[PBEsol] monoclinic ordered Cd0.5Hg0.5S in Cm: mean coefficient of linear thermal expansion at T = 300 K = 2.329 ×10⁻⁶ K⁻¹, Grüneisen parameter at 300 K = 0.276, constant-pressure heat capacity at 300 K = 46.66 J/(mol K), entropy at 298.15 K = 80.36 J/(mol K)
[PET-OMAD-S (machine-learned potential)] SiGe7 in P-43m: mean coefficient of linear thermal expansion at T = 300 K = 5.409 ×10⁻⁶ K⁻¹, Grüneisen parameter at 300 K = 0.645, constant-pressure heat capacity at 300 K = 182.96 J/(mol K), entropy at 298.15 K = 248.32 J/(mol K)
[PET-OMAD-S (machine-learned potential)] cubic Ni3PtAl4 in Im-3m: mean coefficient of linear thermal expansion at T = 300 K = 13.51 ×10⁻⁶ K⁻¹, Grüneisen parameter at 300 K = 2.223, constant-pressure heat capacity at 300 K = 185.92 J/(mol K), entropy at 298.15 K = 234.56 J/(mol K)
[PBEsol] monoclinic ordered Zn0.5Cd0.5Se in Cm: mean coefficient of linear thermal expansion at T = 300 K = 5.068 ×10⁻⁶ K⁻¹, Grüneisen parameter at 300 K = 0.554, constant-pressure heat capacity at 300 K = 47.90 J/(mol K), entropy at 298.15 K = 80.26 J/(mol K)
[PBEsol] cubic Fe in Fm-3m (remark: doubtful): mean coefficient of linear thermal expansion at T = 300 K = 8.909 ×10⁻⁶ K⁻¹, Grüneisen parameter at 300 K = 2.127, constant-pressure heat capacity at 300 K = 24.25 J/(mol K), entropy at 298.15 K = 26.23 J/(mol K); vs measured: Fe (Im-3m): Grüneisen parameter = 1.7 (298 K, from compiled expansion), standard entropy = 27.3 J/(mol K) (298.15 K, evaluated compilation); Fe (bcc, Im-3m): heat capacity = 25.5 J/(mol K); Fe (α, Im-3m): linear thermal expansion coefficient = 12 10⁻⁶/K
[PBEsol] L12 PdCu3 in Pm-3m: mean coefficient of linear thermal expansion at T = 300 K = 12.59 ×10⁻⁶ K⁻¹, Grüneisen parameter at 300 K = 2.064, constant-pressure heat capacity at 300 K = 97.40 J/(mol K), entropy at 298.15 K = 130.80 J/(mol K)
[PBEsol] cubic NbMo in Pm-3m: mean coefficient of linear thermal expansion at T = 300 K = 5.551 ×10⁻⁶ K⁻¹, Grüneisen parameter at 300 K = 1.618, constant-pressure heat capacity at 300 K = 47.58 J/(mol K), entropy at 298.15 K = 58.44 J/(mol K)
[PET-OMAD-S (machine-learned potential)] B2 CoAl in Pm-3m, at 9 GPa: mean coefficient of linear thermal expansion at T = 300 K = 8.182 ×10⁻⁶ K⁻¹, Grüneisen parameter at 300 K = 1.671, constant-pressure heat capacity at 300 K = 42.34 J/(mol K), entropy at 298.15 K = 38.74 J/(mol K); vs measured: CoAl (cubic, Pm-3m) at ambient pressure: standard entropy = 54.4 J/(mol K) (298 K)
[PBEsol] frankdicksonite (BaF2): mean coefficient of linear thermal expansion at T = 300 K = 17.93 ×10⁻⁶ K⁻¹, Grüneisen parameter at 300 K = 1.682, constant-pressure heat capacity at 300 K = 71.61 J/(mol K), entropy at 298.15 K = 95.34 J/(mol K); vs measured: Grüneisen parameter = 1.57 (fluorite, thermal expansion data), heat capacity = 72.2 J/(mol K) (298 K), standard entropy = 96.4 J/(mol K) (298 K)
[PBEsol] rock salt CaSe in Fm-3m: mean coefficient of linear thermal expansion at T = 300 K = 14.64 ×10⁻⁶ K⁻¹, Grüneisen parameter at 300 K = 1.469, constant-pressure heat capacity at 300 K = 48.48 J/(mol K), entropy at 298.15 K = 69.88 J/(mol K); vs measured: heat capacity = 11.5 cal/(mol K) (298.15 K), standard entropy = 67 J/(mol K) (B1, 298.15 K)
[PET-OMAD-S (machine-learned potential)] cubic TiSi3Ru4 in Im-3m: mean coefficient of linear thermal expansion at T = 300 K = 8.145 ×10⁻⁶ K⁻¹, Grüneisen parameter at 300 K = 2.097, constant-pressure heat capacity at 300 K = 179.68 J/(mol K), entropy at 298.15 K = 192.40 J/(mol K)
[PBEsol] MgAgSb in F-43m: mean coefficient of linear thermal expansion at T = 300 K = 16.18 ×10⁻⁶ K⁻¹, Grüneisen parameter at 300 K = 1.844, constant-pressure heat capacity at 300 K = 74.31 J/(mol K), entropy at 298.15 K = 118.14 J/(mol K); vs measured: linear thermal expansion coefficient = 21 10⁻⁶/K (300 to 693 K, high-temperature powder X-ray diffraction)
[PBEsol] CsCl-type NiAl: mean coefficient of linear thermal expansion at T = 300 K = 11.73 ×10⁻⁶ K⁻¹, Grüneisen parameter at 300 K = 1.915, constant-pressure heat capacity at 300 K = 45.88 J/(mol K), entropy at 298.15 K = 51.22 J/(mol K); vs measured: linear thermal expansion coefficient = 15 10⁻⁶/K, heat capacity = 45.9 J/(mol K) (300 K), standard entropy = 54.1 J/(mol K) (cubic, 298 K)
[PBEsol] cubic BN in F-43m: mean coefficient of linear thermal expansion at T = 300 K = 1.626 ×10⁻⁶ K⁻¹, Grüneisen parameter at 300 K = 0.826, constant-pressure heat capacity at 300 K = 16.216 J/(mol K), entropy at 298.15 K = 6.618 J/(mol K); vs measured: linear thermal expansion coefficient = 1.2 10⁻⁶/K (zinc blende, 300 K), heat capacity = 16.03 J/(mol K) (c-BN (zincblende), 300 K); BN (phase not stated): standard entropy = 14.32 J/(mol K) (298 K)
[PET-OMAD-S (machine-learned potential)] zircon-type ScPO4 in I4_1/amd: mean coefficient of linear thermal expansion at T = 300 K = 5.090 ×10⁻⁶ K⁻¹, in-plane (⊥ c) coefficient of linear thermal expansion at 300 K = 4.249 ×10⁻⁶ K⁻¹, linear thermal expansivity along c at 300 K = 6.774 ×10⁻⁶ K⁻¹, Grüneisen parameter at 300 K = 0.888, constant-pressure heat capacity at 300 K = 99.00 J/(mol K), entropy at 298.15 K = 84.84 J/(mol K); vs measured: linear thermal expansion coefficient = 5.5 10⁻⁶/K (zircon, 293 to 1473 K, average over axes, high-temperature XRD), linear thermal expansion coefficient = 8.4 10⁻⁶/K (zircon, along c, 293 to 1473 K, high-temperature XRD), heat capacity = 93.05 J/(mol K) (298 K)
[PET-OMAD-S (machine-learned potential)] cubic ordered CdTe0.25Se0.75 in P-43m: mean coefficient of linear thermal expansion at T = 300 K = 3.941 ×10⁻⁶ K⁻¹, Grüneisen parameter at 300 K = 0.417, constant-pressure heat capacity at 300 K = 48.38 J/(mol K), entropy at 298.15 K = 88.72 J/(mol K)
[PBEsol] rock-salt ZnO in Fm-3m, at 6 GPa: mean coefficient of linear thermal expansion at T = 300 K = 11.06 ×10⁻⁶ K⁻¹, Grüneisen parameter at 300 K = 1.918, constant-pressure heat capacity at 300 K = 43.20 J/(mol K), entropy at 298.15 K = 45.72 J/(mol K); vs measured: ZnO (Fm-3m): linear thermal expansion coefficient = 15.9 10⁻⁶/K (nanostructure, 298 K, X-ray powder diffraction); ZnO (P63mc) at ambient pressure: Grüneisen parameter = 0.81; ZnO (wurtzite, P63mc) at ambient pressure: heat capacity = 41 J/(mol K); ZnO (zincite, P63mc) at ambient pressure: standard entropy = 43.64 J/(mol K) (298 K)
[PBE] zinc blende AlP in F-43m: mean coefficient of linear thermal expansion at T = 300 K = 3.587 ×10⁻⁶ K⁻¹, Grüneisen parameter at 300 K = 0.541, constant-pressure heat capacity at 300 K = 41.54 J/(mol K), entropy at 298.15 K = 42.28 J/(mol K); vs measured: linear thermal expansion coefficient = 4.5 10⁻⁶/K (zinc blende), heat capacity = 42 J/(mol K) (zincblende, 298.15 K), standard entropy = 47.3 J/(mol K) (zincblende, 298.15 K)
[PBEsol] rock salt InTe, at 6 GPa: mean coefficient of linear thermal expansion at T = 300 K = 11.23 ×10⁻⁶ K⁻¹, Grüneisen parameter at 300 K = 1.678, constant-pressure heat capacity at 300 K = 50.24 J/(mol K), entropy at 298.15 K = 91.22 J/(mol K); vs measured: InTe (I4/mcm) at ambient pressure: heat capacity = 50.68 J/(mol K) (298.15 K, adiabatic calorimetry), standard entropy = 105.7 J/(mol K) (298 K)
[PET-OMAD-S (machine-learned potential)] trigonal Y3MgTl2 in P-3m1: mean coefficient of linear thermal expansion at T = 300 K = 15.43 ×10⁻⁶ K⁻¹, Grüneisen parameter at 300 K = 1.655, constant-pressure heat capacity at 300 K = 148.62 J/(mol K), entropy at 298.15 K = 263.40 J/(mol K)
[PBEsol] face-centered cubic Ru: mean coefficient of linear thermal expansion at T = 300 K = 7.575 ×10⁻⁶ K⁻¹, Grüneisen parameter at 300 K = 2.597, constant-pressure heat capacity at 300 K = 24.67 J/(mol K), entropy at 298.15 K = 31.11 J/(mol K); vs measured: Ru (P63/mmc): linear thermal expansion coefficient = 6.4 10⁻⁶/K (polycrystal, 298 K, CRC Handbook value), heat capacity = 24.2 J/(mol K) (298 K), standard entropy = 6.839 cal/(mol K) (298.15 K)
[PET-OMAD-S (machine-learned potential)] N-phase NaNbO3: mean coefficient of linear thermal expansion at T = 300 K = 9.239 ×10⁻⁶ K⁻¹, Grüneisen parameter at 300 K = 1.107, constant-pressure heat capacity at 300 K = 101.05 J/(mol K), entropy at 298.15 K = 106.95 J/(mol K); vs measured: NaNbO3 (rhombic, Pbcm): standard entropy = 117 J/(mol K) (298 K)
[PBEsol] Na4HF3 in Pm-3m: mean coefficient of linear thermal expansion at T = 300 K = 32.98 ×10⁻⁶ K⁻¹, Grüneisen parameter at 300 K = 1.521, constant-pressure heat capacity at 300 K = 175.84 J/(mol K), entropy at 298.15 K = 193.44 J/(mol K)
[PBEsol] cubic ordered Zr0.25Ti0.75NiSn in P-43m: mean coefficient of linear thermal expansion at T = 300 K = 8.441 ×10⁻⁶ K⁻¹, Grüneisen parameter at 300 K = 1.562, constant-pressure heat capacity at 300 K = 70.20 J/(mol K), entropy at 298.15 K = 88.35 J/(mol K)
[PET-OMAD-S (machine-learned potential)] cubic Pd3Rh in Pm-3m: mean coefficient of linear thermal expansion at T = 300 K = 10.83 ×10⁻⁶ K⁻¹, Grüneisen parameter at 300 K = 2.466, constant-pressure heat capacity at 300 K = 97.20 J/(mol K), entropy at 298.15 K = 135.48 J/(mol K)
[PBEsol] BaCa3S4 in Pm-3m: mean coefficient of linear thermal expansion at T = 300 K = 14.72 ×10⁻⁶ K⁻¹, Grüneisen parameter at 300 K = 1.599, constant-pressure heat capacity at 300 K = 192.00 J/(mol K), entropy at 298.15 K = 263.60 J/(mol K)
[PBEsol] monoclinic AlBN2 in Cm: mean coefficient of linear thermal expansion at T = 300 K = 3.413 ×10⁻⁶ K⁻¹, Grüneisen parameter at 300 K = 1.007, constant-pressure heat capacity at 300 K = 52.16 J/(mol K), entropy at 298.15 K = 31.004 J/(mol K)
[PBEsol] rock salt KH (remark: doubtful): mean coefficient of linear thermal expansion at T = 300 K = 36.23 ×10⁻⁶ K⁻¹, Grüneisen parameter at 300 K = 1.134, constant-pressure heat capacity at 300 K = 39.18 J/(mol K), entropy at 298.15 K = 50.34 J/(mol K); vs measured: linear thermal expansion coefficient = 31.9 10⁻⁶/K (295 to 543 K, in situ synchrotron powder XRD), heat capacity = 38 J/(mol K) (298 K)
[PBEsol] rock salt HfC in Fm-3m: mean coefficient of linear thermal expansion at T = 300 K = 5.270 ×10⁻⁶ K⁻¹, Grüneisen parameter at 300 K = 1.578, constant-pressure heat capacity at 300 K = 37.92 J/(mol K), entropy at 298.15 K = 39.16 J/(mol K); vs measured: linear thermal expansion coefficient = 6.3 10⁻⁶/K (ceramic, mean up to the given temperature), heat capacity = 38.2 J/(mol K), standard entropy = 41.21 J/(mol K) (298 K)
[PET-OMAD-S (machine-learned potential)] zinc blende GaP: mean coefficient of linear thermal expansion at T = 300 K = 4.875 ×10⁻⁶ K⁻¹, Grüneisen parameter at 300 K = 0.634, constant-pressure heat capacity at 300 K = 44.02 J/(mol K), entropy at 298.15 K = 54.10 J/(mol K); vs measured: linear thermal expansion coefficient = 4.65 10⁻⁶/K (300 K), Grüneisen parameter = 0.76 (high-temperature value, thermal expansion), heat capacity = 43.903 J/(mol K) (zincblende, 300 K), standard entropy = 12.5 cal/(mol K) (298 K)
[LDA] B3 BeSe, at 4 GPa: mean coefficient of linear thermal expansion at T = 300 K = 5.159 ×10⁻⁶ K⁻¹, Grüneisen parameter at 300 K = 0.768, constant-pressure heat capacity at 300 K = 38.16 J/(mol K), entropy at 298.15 K = 41.24 J/(mol K)
[PBEsol] cubic ordered Al0.75In0.25P in P-43m: mean coefficient of linear thermal expansion at T = 300 K = 3.289 ×10⁻⁶ K⁻¹, Grüneisen parameter at 300 K = 0.494, constant-pressure heat capacity at 300 K = 42.40 J/(mol K), entropy at 298.15 K = 47.86 J/(mol K)